DFT results

crystal	space group	case	functional	remark	result	measured
tetragonal ZrPt6Al	P4/mmm	neutral Zr_Pt center (next to 4 Al and 8 Pt), 32-atom cell	HSE06 hybrid DFT	-	average DOS within approximately ±0.4 eV of the Fermi level 0.235 states/eV per atom	-
hexagonal Hf4InC2As	P-6m2	neutral C_As center, 32-atom cell	r2SCAN+SOC	-	average DOS within approximately ±0.4 eV of the Fermi level 0.382 states/eV per atom	-
TiTaGe	I4/mmm	-	AM05	-	average DOS within approximately ±0.4 eV of the Fermi level 0.633 states/eV per atom	-
tetragonal CoIn3	P4_2/mnm	+1.5% uniaxial strain along [110]	r2SCAN meta-GGA	doubtful: the average over energy may be far from the value at the Fermi level itself, and can even change the other way	average DOS within approximately ±0.4 eV of the Fermi level 0.418 states/eV per atom	-
monoclinic Si4Ge7C5	Pm	-	GGA-PBEsol	-	average DOS within approximately ±0.4 eV of the Fermi level 0.199 states/eV per atom	-
hexagonal UPd2Al3	P6/mmm	neutral V_Al center, 36-atom cell	HSE06 hybrid DFT	not the ground state	average DOS within approximately ±0.4 eV of the Fermi level 0.357 states/eV per atom; spin polarization near the Fermi level 7.73 %; net magnetic moment of the simulation cell (spin only) 13.66 μB; largest atomic spin magnetic moment 2.250 μB	-
TaW3S8	Imm2	at 3 GPa	SCAN+rVV10	-	average DOS within approximately ±0.4 eV of the Fermi level 0.227 states/eV per atom	-
Ag3CuBr8	R-3m	-	vdW-DF2	-	average DOS within approximately ±0.4 eV of the Fermi level 1.203 states/eV per atom	-
tetragonal Y4CS3	I4/mmm	Se_S center (site 1 of 2), 1 in 12	GGA-PBEsol	-	average DOS within approximately ±0.4 eV of the Fermi level 0.294 states/eV per atom	-
monoclinic Y5S6	C2/m	-	DFT-LDA	-	average DOS within approximately ±0.4 eV of the Fermi level 0.362 states/eV per atom	-
cubic Zr3Zn3N	Fd-3m	As_Zn center (6-fold site), 1 in 12	HSE06 hybrid DFT	-	average DOS within approximately ±0.4 eV of the Fermi level 0.458 states/eV per atom	-
orthorhombic Cr2Ru5Rh5	Pmmm	1 + 1 superlattice	TASK	-	average DOS within approximately ±0.4 eV of the Fermi level 1.071 states/eV per atom	-
rhombohedral Ca2RuGa3	R-3m	-	r2SCAN meta-GGA	-	average DOS within approximately ±0.4 eV of the Fermi level 0.554 states/eV per atom	-
trigonal TiSnPt2Se8	P3m1	neutral V_Se center (site 1 of 8), 36-atom cell	rVV10	-	average DOS within approximately ±0.4 eV of the Fermi level 0.371 states/eV per atom	-
monoclinic ordered Mg2.5Zn0.5In	C2/m	Sn_In center, 1 in 8	HSE06 hybrid DFT	-	average DOS within approximately ±0.4 eV of the Fermi level 0.331 states/eV per atom	-
tetragonal YScZnIn	P4_2/mmc	-	r2SCAN+SOC	-	average DOS within approximately ±0.4 eV of the Fermi level 0.628 states/eV per atom	-
monoclinic La6N4SeS	C2/m	-	HSE06 hybrid DFT	-	average DOS within approximately ±0.4 eV of the Fermi level 0.194 states/eV per atom	-
tetragonal Mg2MnIr5B2	P4/mbm	neutral Mn_Mg center, 40-atom cell	HSE06 hybrid DFT	not the ground state	average DOS within approximately ±0.4 eV of the Fermi level 0.255 states/eV per atom; spin polarization near the Fermi level 9.03 %; net magnetic moment of the simulation cell (spin only) 20.31 μB; largest atomic spin magnetic moment 4.334 μB	-
monoclinic ordered Co3Al2.5Ga1.5	Pm	Pm order with 75% unlike pairs	GGA-PBEsol	-	average DOS within approximately ±0.4 eV of the Fermi level 0.712 states/eV per atom	-
L12-ordered CoPt3	-	-	r2SCAN meta-GGA	-	average DOS within approximately ±0.4 eV of the Fermi level 0.792 states/eV per atom; spin polarization near the Fermi level -18.81 %; largest atomic spin magnetic moment 2.246 μB	ordered moment 1.64 μB (for Co, polarized neutron diffraction)
TaW3S7Te	P3m1	-	optB88-vdW	-	average DOS within approximately ±0.4 eV of the Fermi level 0.214 states/eV per atom	-
tetragonal Tl2PBi	I-42d	-	r2SCAN+D3(BJ)	-	average DOS within approximately ±0.4 eV of the Fermi level 0.141 states/eV per atom	-
cubic Laves phase TaCr2	-	Bi_Ta center, 1 in 8	LAK	-	average DOS within approximately ±0.4 eV of the Fermi level 0.847 states/eV per atom	-
CsCl-type TiRu	-	Rh_Ti center, 1 in 16	GGA-PBEsol	-	average DOS within approximately ±0.4 eV of the Fermi level 0.451 states/eV per atom	-
trigonal As2WTe3	P-3m1	on the lattice of As2SbTe3	rev-vdW-DF2	-	average DOS within approximately ±0.4 eV of the Fermi level 0.700 states/eV per atom	-
tetragonal HfNi6Sn	P4/mmm	Cd_Sn center, 1 in 4	GGA-PBEsol	doubtful: the average over energy may be far from the value at the Fermi level itself, and can even change the other way	average DOS within approximately ±0.4 eV of the Fermi level 0.733 states/eV per atom	-
Ir2Co3Ni3	Pmn21	2 + 2 superlattice	HSE06 hybrid DFT	-	average DOS within approximately ±0.4 eV of the Fermi level 0.308 states/eV per atom; spin polarization near the Fermi level -9.66 %; largest atomic spin magnetic moment 2.227 μB	-
monoclinic CoRhNi4Al8	P2/m	-	r2SCAN-L	-	average DOS within approximately ±0.4 eV of the Fermi level 0.256 states/eV per atom	-
trigonal HfNiAuAl	P-3m1	-	GGA-PBEsol	-	average DOS within approximately ±0.4 eV of the Fermi level 0.450 states/eV per atom	-
monoclinic Sc5GeS5	C2/m	Cl_S center (site 2 of 3), 1 in 20	r2SCAN meta-GGA	-	average DOS within approximately ±0.4 eV of the Fermi level 0.250 states/eV per atom	-
orthorhombic VSnS3Se	Ima2	-1% biaxial strain in the (001) plane	GGA-PBEsol	-	average DOS within approximately ±0.4 eV of the Fermi level 0.512 states/eV per atom; spin polarization near the Fermi level 32.09 %; largest atomic spin magnetic moment 0.780 μB; elastic strain energy 0.917 meV atom⁻¹; average in-plane normal stress (+ tensile, − compressive) -0.674 GPa	-
monoclinic InAl6Sb3As4	C2/m	-	HSE06 hybrid DFT	-	average DOS within approximately ±0.4 eV of the Fermi level 0.286 states/eV per atom	-